Calculated properties

| Formula | Space group | System | experiment | Method | Remark | Result |
|---|---|---|---|---|---|---|
| amorphous Nb72Ta28 oxide | - | - | - | r²SCAN+rVV10 | a learned potential made the glass; the cells have voids | harmonic heat capacity (100 K) 0.174 J/(g K); harmonic heat capacity (150 K) 0.259 J/(g K); harmonic heat capacity (200 K) 0.324 J/(g K); harmonic heat capacity (250 K) 0.373 J/(g K); harmonic heat capacity (300 K) 0.410 J/(g K); harmonic heat capacity (400 K) 0.459 J/(g K) |
| CuCdAlTe3 | Cm | - | - | r²SCAN+rVV10 and r²SCAN | - | mean longitudinal polar phonon 24 meV |
| Hf3CoPd2Al3 | P-62m | - | - | r2SCAN | - | interband ε2 (3 eV) 17; interband ε2 (5 eV) 7.4 |
| LaIrO$_{3}$ | #62 | - | - | r2SCAN | - | volume 12.7 Å³ per atom |
| BaMnBr$_{6}$ | #15 | - | - | r²SCAN+U+rVV10 | - | electron mass (at 3° from c) 1.2 m_e; electron mass (along b) 1.4 m_e; electron mass (at 3° from the normal to the bc plane) 2.7 m_e |
| ZrCoBe | #63 | - | - | r²SCAN, harmonic | - | top of the phonon spectrum by r2SCAN 494 cm⁻¹; lowest phonon among the waves that double the cell (negative if imaginary) by r2SCAN 83 cm⁻¹; ratio of the lowest phonon gap's upper edge to its lower (1 if there is no gap) by r2SCAN 1.46; harmonic heat capacity per volume at 298 K by r2SCAN 2.667 MJ/(m³·K) |
| VMoN$_{2}$ | #194 | - | - | r2SCAN | - | mean Bader charge (V) 1.50 e; mean Bader charge (Mo) 1.54 e; mean Bader charge (N) -1.52 e |
| Ti4NbGe3 | I4/mcm | (111) surface | - | r2SCAN | - | surface energy 1.98 J/m² |
| monoclinic rhenium dioxide | - | - | - | r2SCAN | - | magnetic moment 0.00 μB per atom |
| BaV$_{2}$F$_{12}$ | #5 | - | - | r²SCAN+rVV10 | - | electron effective mass 42.00 electron masses |
| LaGd(PO$_{4}$)$_{2}$ | #119 | - | - | r2SCAN | - | computed least direct gap 4.65 eV |
| GaAl2N3 | Cmc21 | - | GaAl2N3 (alloy, P63mc): band gap 4.87 eV (film, optical transmittance and reflectance) | HSE06 | - | computed band gap 4.80 eV |
| RbV$_{5}$Se$_{8}$ | #12 | - | - | r2SCAN | - | mean Bader charge (Rb) 0.83 e; mean Bader charge (V) 1.37 e; mean Bader charge (Se) -0.96 e |
| K2PbZrSe4 | P2/m | Ag substituting for K (site 1 of 2), 1 in 8 | - | r2SCAN | - | lattice constant a 7.504 Å; lattice constant b 4.124 Å; lattice constant c 7.842 Å; mean distance from the doped site to its 6 nearest neighbours 3.001 Å; change in volume per atom -0.042 % |
| PdCu$_{2}$Ga$_{8}$ | #12 | - | - | r2SCAN | - | field gradient Vzz (Pd) 1.23 ×10²¹ V/m²; field gradient's asymmetry (Pd) 0.17; quadrupole coupling size (Pd) 19.6 MHz; highest NQR line (Pd) 5.85 MHz; field gradient Vzz (Cu) 1.01 ×10²¹ V/m²; field gradient's asymmetry (Cu) 0.75 |
| Fe$_{5}$Al$_{3}$B$_{2}$ | #127 | - | - | r2SCAN | - | magnetic moment 0.00 μB per atom |
| TaFeSi | #62 | - | - | r2SCAN | - | mean phonon frequency (Ta) 133 cm-1; mean phonon frequency (Fe) 221 cm-1; mean phonon frequency (Si) 377 cm-1 |
| Ca$_{3}$InP$_{3}$ | #62 | p-type carriers | - | r²SCAN with spin–orbit coupling | - | highest power factor over relaxation time (300 K) 5.6 ×10¹⁰ W/(m K² s); highest power factor over relaxation time (600 K) 13 ×10¹⁰ W/(m K² s); highest power factor over relaxation time (900 K) 20 ×10¹⁰ W/(m K² s) |
| Sr4Zn3Si3O13 | P-43n | - | - | r2SCAN | - | density 3.68 g/cm³; energy above competing phases 115 meV/atom; cohesive energy 5.47 eV/atom |
| Cd$_{4}$Zn$_{4}$S$_{5}$Se$_{3}$ | #160 | - | - | PET-OMAD-S (machine-learned potential) | - | volume 23.1 Å³ per atom |
| CuAgAl$_{2}$ | #63 | - | - | r2SCAN | - | electrons per atom (filled shells, Cu 3d) 9.7; band centre from the Fermi level (filled shells, Cu 3d) -4.60 eV; electrons per atom (filled shells, Ag 4d) 9.8; band centre from the Fermi level (filled shells, Ag 4d) -6.00 eV; electrons per atom (filled shells, Al 3p) 2.5; band centre from the Fermi level (filled shells, Al 3p) -4.58 eV |
| AuPt$_{3}$ | #139 | - | - | PET-MAD-S 1.6 (machine-learned potential) | - | volume 15.8 Å³ per atom |
| cubic lanthanum nitride (100)/tetragonal SrTiN$_{2}$(001) heterojunction | - | - | - | r²SCAN+rVV10 with HSE06 band edges | - | valence offset (film less substrate) 0.53 eV; conduction offset (film less substrate) -0.74 eV |
| La$_{6}$CoGa$_{3}$ | #14 | - | - | r2SCAN | - | field gradient Vzz (Co) 10.7 ×10²¹ V/m²; field gradient's asymmetry (Co) 0.31; quadrupole coupling size (Co) 109 MHz; highest NQR line (Co) 23.2 MHz |